We ran a Pourbaix diagram (r2SCAN+U, with tabulated energies of ions and oxides) on Ba2LaNiO5 (Ima2, no. 46) (pH: 7) and found that its ΔG_pbx (pH 7, 1.23 V) is 0.61 eV/atom, its fraction of non-O, non-H atoms dissolved or released as gas at pH 7 and 1.23 V is 100 % and its V(O-containing solid products)/V(parent) at pH 7, E = 1.23 V is 0.0.